First-principles data

tetragonal V4Zn5 in No. 139 | r2SCAN | log moment slope with log volume: 8.36 | hydrostatic bulk modulus: 115 GPa
Ba3LaAu4 in Pm | r2SCAN | states at the Fermi level: 0.72 per eV per atom
monoclinic MgPdCm2O6 in No. 14 | r2SCAN | mean Bader charge (Mg): 1.75 e | mean Bader charge (Pd): 1.46 e | mean Bader charge (Cm): 2.13 e | mean Bader charge (O): -1.24 e
FePd3Cu in Cmcm, (100) surface, 7.8 Å film | PBEsol | surface energy: 1.99 J/m²
cubic LiScPdGe in No. 216 | r2SCAN (remark: without LO-TO splitting) | highest zone-center phonon frequency: 379 cm⁻¹
tetragonal Mg2NiCu in No. 123 | r2SCAN | resistivity times mean free path along worst axis: 10.9 ×10⁻¹⁶ Ω m²
tetragonal AgIrZn2 in No. 119, on the lattice of MgIrZn2 | PBEsol | resistivity times mean free path, ρλ (in the basal plane): 12.38 10⁻¹⁶ Ω m² | resistivity times mean free path, ρλ (along c): 7.775 10⁻¹⁶ Ω m²
tetragonal AuAg in No. 129 | rev-vdW-DF2 | volume: 17.3 Å³ per atom
hexagonal Ca5P3F in No. 193 | r2SCAN shifted to the HSE06 gap | calculated onset above band gap: 0.19 eV | onset of direct absorption at 10 per μm: 2.69 eV | direct absorption at 589 nm: 3.5 per μm | efficiency of an ideal solar cell 0.5 μm thick by direct absorption: 26.6 %
tetragonal Ca2Rh3GaSi4 in No. 115 | r2SCAN | quadrupole coupling size (Ga): 11.2 MHz | highest NQR line (Ga): 5.62 MHz
MnCr2TeO8 in Cmmm | r2SCAN+U | mean spins with what they induce (Mn): 3 μB | mean spins with what they induce (Cr): 3 μB
monoclinic Na2In2SeS3 in No. 5 | r2SCAN+rVV10 | elastic constant (C46): 6.9 GPa
SrP(10-10) with a WS2(0001) overlayer | r2SCAN+rVV10 with HSE06 band edges | valence offset (film less substrate): -0.37 eV | conduction offset (film less substrate): -0.01 eV
Mg3Ag12Ga in P4/mmm | r2SCAN | width of hyperbolic range: 0.00 eV | mean interband ε2 from 800 to 2500 nm: 15
tetragonal ZrP2S6 in No. 84 | r2SCAN | strongest Raman line: 387 cm-1 | strongest Raman line percent of area: 31 | strongest Raman line efficiency: 1600 ×10⁻⁹ per cm per sr | total Raman efficiency: 5100 ×10⁻⁹ per cm per sr | mean electronic permittivity: 5.64
F-43m InAs(110) on Pm-3m KHgF3(110) | r2SCAN+rVV10 | work of separation: 1.24 J/m² | shortest distance across: 2.03 Å | interface dipole: -1.04 eV
CoSbSe in Pbca | HSE06 | calculated least direct gap: 1.11 eV
tetragonal Ti3Si2 in No. 127 | linear response in r2SCAN | electron-phonon coupling λ: 0.32
PbFCl-type yttrium oxide chloride | r2SCAN | isochoric specific heat at 298 K: 0.456 J/(g K)
P63/mmc Zr(10-10) on Pmn21 Ag3PS4(110) | r2SCAN+rVV10 | shortest distance across: 2.43 Å | interface dipole: -1.04 eV
substitutional Bi on the As site at the In0.25Ga0.75As/GaAs(001) interface, 0.78×10¹⁴ per cm² | r2SCAN | segregation energy (from the interior of GaAs): -0.01 eV | segregation energy (from the interior of In0.25Ga0.75As): -0.03 eV | shift of the band offsets (In0.25Ga0.75As less GaAs): 0.00 eV
trigonal MnFeGe in No. 164, inner-shell 2p electrons of Fe atoms, reference: LaFePO, in space group 129 | r2SCAN | binding energy from the Fermi level: 706.99 eV | binding energy shift: 0.19 eV | initial state part of the shift: 0.09 eV | screening part of the shift: 0.10 eV
tetragonal CaScSb in No. 129 | r2SCAN+rVV10 | volume: 27.0 Å³ per atom
orthorhombic MoCr2Si6 in No. 21, hole-type charge carriers | r2SCAN + spin-orbit coupling (remark: The undoped crystal's own electrons and holes change the coefficient by 10 μV/K or more up to 10¹⁹ per cm³ at 600 K and up to 10²⁰ at 900 K, and the second set's often at heavier doping and lower temperature too. Those values hang on the gap, and on giving electrons and holes the same relaxation time. HSE06 gives these bands a gap of 1.10 eV) | highest power factor over relaxation time (with a coefficient of at least 100 microvolt per K, 300 K): 10 ×10¹⁰ W/(m K² s)
cubic HfPdAgIn in No. 216, (110) facet, 9.3 Å film | r2SCAN+rVV10 | surface energy: 1.69 J/m²
D022-TiGa3 | r2SCAN | phonon energy below which half of the resistivity at 77 K lies: 17 meV
rock-salt cadmium monosulfide, at 5 GPa | PBEsol | volume: 18.7 Å³ per atom [lab value: CdS (F-43m) at ambient pressure: volume 24.81 Å³/atom (diffraction)]
tetragonal EuIr4In2Ge4 in No. 121, at 300 K | r2SCAN | frequency below which heat is carried in 100 nm grains (50%): 50 cm-1 | frequency below which heat is carried in 100 nm grains (90%): 118 cm-1
6H-SiC(000-1) with a LuSi overlayer | r2SCAN with HSE06 band edges (remark: this method failed its lab check) | electron barrier: 1.84 eV | hole barrier: 1.07 eV
triclinic BaAu2SnSe3S in No. 1, hole-type charge carriers | r2SCAN + spin-orbit coupling (remark: The undoped crystal's own electrons and holes change the coefficient by 10 μV/K or more up to 10¹⁸ per cm³ at 900 K, and the second set's often at heavier doping and lower temperature too. Those values hang on the gap, and on giving electrons and holes the same relaxation time. r2SCAN usually makes a gap too narrow. HSE06 gives these bands a gap of 1.29 eV) | Seebeck coefficient at 900 K (doping 1e+18 per cm³): 495 μV/K | Seebeck coefficient at 900 K (doping 1e+19 per cm³): 382 μV/K | Seebeck coefficient at 900 K (doping 1e+20 per cm³): 193 μV/K | Seebeck coefficient at 900 K (doping 1e+21 per cm³): 53 μV/K
orthorhombic Sr4FePtO8 in No. 65 | HSE06 | sizes of the largest moments within atomic spheres (Fe): 3.54 μB | sizes of the largest moments within atomic spheres (Pt): 0.12 μB
SiGe(110)/ThOS(001) interface | r2SCAN+rVV10 | work of separation: 0.922 J/m² | shortest distance across: 2.26 Å | interface dipole: 0.245 eV